[experimental] PrInS2O (P4/nmm, Z = 2, 146 K, diffraction): volume of the conventional unit cell = 202.8 Å³, or 20.28 Å³ per atom
[experimental] BaMgF4 (Cmc21, 24 atoms per cell, 250 K, diffraction): volume of the conventional unit cell = 348.7 Å³, or 14.53 Å³ per atom
[experimental] C12H16NiS8 (P1, Z = 1, 293 K, diffraction): volume of the conventional unit cell = 454.4 Å³, or 12.28 Å³ per atom
[experimental] Ge2Sb2Te5 (alloy, P-3m1, Z = 1): volume of the conventional unit cell = 266.5 Å³, or 29.61 Å³ per atom
[experimental] EuRh2As2 (tetragonal ThCr2Si2 type, I4/mmm, Z = 2, single crystal, 298 K, X-ray diffraction): volume of the conventional unit cell = 187.6 Å³, or 18.76 Å³ per atom
[experimental] U3O8 (C222, Z = 2, diffraction): volume of the conventional unit cell = 331.8 Å³, or 15.08 Å³ per atom
[experimental] C8H8N2OS (P-1, Z = 2, 296 K, diffraction): volume of the conventional unit cell = 393.5 Å³, or 9.84 Å³ per atom
[experimental] CaCO3 (calcite, R-3c, hexagonal axes, Z = 6, single crystal, single-crystal synchrotron XRD): volume of the conventional unit cell = 368.2 Å³, or 12.27 Å³ per atom
[experimental] CsGa2Au3 (Pnma, 24 atoms per cell, 293 K, diffraction): volume of the conventional unit cell = 542 Å³, or 22.58 Å³ per atom
[experimental] Ca(AuO2)2 (I41/a, Z = 4, single crystal, single-crystal structure refinement): volume of the conventional unit cell = 360 Å³, or 12.86 Å³ per atom
[experimental] Na2B2Se7 (C2/c, 44 atoms per cell, diffraction): volume of the conventional unit cell = 1036 Å³, or 23.54 Å³ per atom
[experimental] C7H10BrNO4S (P-1, 48 atoms per cell, 298 K, diffraction): volume of the conventional unit cell = 509 Å³, or 10.61 Å³ per atom